Calculations on LaTiAl2O6 [P-3m1] with GGA-PBEsol yield a density of 4.859 g/cm^3, an avg. NN distance r_NN of 1.924 Å, a lattice parameter a of 3.411 Å, a lattice parameter c of 11.42 Å and a mean bond length between the Ti site and its 6 nearest neighbours of 2.137 Å.
With r2SCAN meta-GGA, we obtain for Sc2WN4 [P21/c] a density of 7.02 g/cm^3 and an atomization energy per atom of 6.39 eV per atom.
With r2SCAN meta-GGA, we obtain for Nb6Sn5 [#194] a density of 8.74 g/cm^3, an atomization energy per atom of 5.13 eV per atom and a Fermi-level density of states of 0.519 per eV per atom. As measured, Nb6Sn5 (Immm) has a density of 8.6 g/cm³.
With r2SCAN+rVV10, we obtain for Ba3SbBO3 [#194] a density of 5.04 g/cm^3, an energy above the lowest-energy combination of other phases of -47 meV per atom and an atomization energy per atom of 5.61 eV per atom.
With r2SCAN meta-GGA, we obtain for RbKLiAlH6 [#166] a density of 2.13 g/cm^3, an energy above the lowest-energy combination of other phases of 6 meV per atom and an atomization energy per atom of 2.44 eV per atom.
Calculations on MnNi2 [Pnma] with GGA-PBEsol yield a density of 8.835 g/cm^3, an avg. NN distance r_NN of 2.463 Å, a lattice parameter a of 4.969 Å, a unit-cell parameter b of 3.509 Å, a lattice parameter c of 7.431 Å and a mean bond length between the Ni site and its 12 nearest neighbours of 2.480 Å.
Calculations on Y5Co2Au [#140] with r2SCAN meta-GGA yield a density of 6.60 g/cm^3.
Calculations on As37Ge20Se29.2Te13.8 glass with a learned potential yield a density of 4.610 g/cm^3, an atomic density of 33.493 atoms/nm³ and a mean number of nearest neighbours per atom of 2.803.
With r2SCAN meta-GGA, we obtain for lithium borocarbide [#109] a density of 2.43 g/cm^3, an energy above the lowest-energy combination of other phases of 398 meV per atom, an atomization energy per atom of 5.17 eV per atom and a Fermi-level density of states of 0.12 per eV per atom.
Calculations on LiPdAl2 [#225] with r2SCAN meta-GGA yield a density of 4.987 g/cm^3, an avg. NN distance r_NN of 2.625 Å, a lattice parameter a of 6.063 Å and a mean bond length between the Pd site and its 8 nearest neighbours of 2.625 Å. Experiment gives it a = 6.046 Å (diffraction).
With r2SCAN meta-GGA, we obtain for Mo3BN5 [#1] a density of 5.84 g/cm^3, an energy above the lowest-energy combination of other phases of 77 meV per atom, an atomization energy per atom of 5.89 eV per atom and a Fermi-level density of states of 0.10 per eV per atom.
With r2SCAN+rVV10, we obtain for Ti0.62Ba0.19Si0.12Bi0.07O1.775 glass (remark: a learned potential made the glass) a density of 4.479 g/cm^3, an E of 81.8 GPa, a mean cation coordination number of 5.80, an average bond distance of 2.172 Å and a formation energy E_f of -3.20 eV per atom.
With r2SCAN meta-GGA, we obtain for Li2YbMgS3 [Pnma] a density of 3.73 g/cm^3, an energy above the lowest-energy combination of other phases of 54 meV per atom and an atomization energy per atom of 4.03 eV per atom.
With r2SCAN+rVV10, we obtain for amorphous In54Sn46 oxide (remark: a learned potential made the glass) a density of 6.731 g/cm^3, an E of 115.097 GPa, a mean cation coordination number of 5.793, an average bond distance of 2.119 Å and a formation energy E_f of -1.772 eV per atom.
Calculations on Sr16Al24O49Se3 [#216] with r2SCAN meta-GGA yield a density of 3.21 g/cm^3 and an atomization energy per atom of 6.08 eV per atom.
With r2SCAN meta-GGA, we obtain for Ba2CaCu3O6 [#123] a density of 5.63 g/cm^3.
Calculations on Ca2TeSeS2 [#25] with rev-vdW-DF2 yield a density of 3.829 g/cm^3, an avg. NN distance r_NN of 2.809 Å, a lattice parameter a of 3.926 Å, a unit-cell parameter b of 3.959 Å, a lattice parameter c of 9.792 Å and a mean bond length between the Ca site and its 9 nearest neighbours of 3.250 Å.
With r2SCAN+rVV10, we obtain for Ge9S16Se75 glass (remark: a learned potential made the glass) a density of 3.891 g/cm^3, an E of 12.341 GPa, a mean number of nearest neighbours of 2.180, an average bond distance of 2.325 Å and a formation energy E_f of 0.012 eV per atom.
With r2SCAN meta-GGA, we obtain for Na2UF8 [#139] a density of 4.58 g/cm^3, an energy above the lowest-energy combination of other phases of -55 meV per atom and an atomization energy per atom of 4.68 eV per atom.
With r2SCAN meta-GGA, we obtain for Be4B6O12Se [I-43m] a density of 3.30 g/cm^3, an energy above the lowest-energy combination of other phases of -44 meV per atom and an atomization energy per atom of 6.47 eV per atom.
With r2SCAN meta-GGA, we obtain for Ba3PbCl4F4 [#99] a density of 5.12 g/cm^3, an energy above the lowest-energy combination of other phases of 9 meV per atom and an atomization energy per atom of 4.68 eV per atom.
With r2SCAN+rVV10, we obtain for SrHfGe2O7 [#5] a density of 5.79 g/cm^3, an energy above the lowest-energy combination of other phases of 23 meV per atom and an atomization energy per atom of 6.07 eV per atom.
With r2SCAN+U, we obtain for Sr3CaV4O12 [#10] a density of 5.11 g/cm^3.
Calculations on Ge36S22Se42 glass with r2SCAN+rVV10 (remark: a learned potential made the glass) yield a density of 3.788 g/cm^3, an E of 17.895 GPa, a mean number of nearest neighbours of 2.713, an average bond distance of 2.337 Å and a formation energy E_f of -0.228 eV per atom.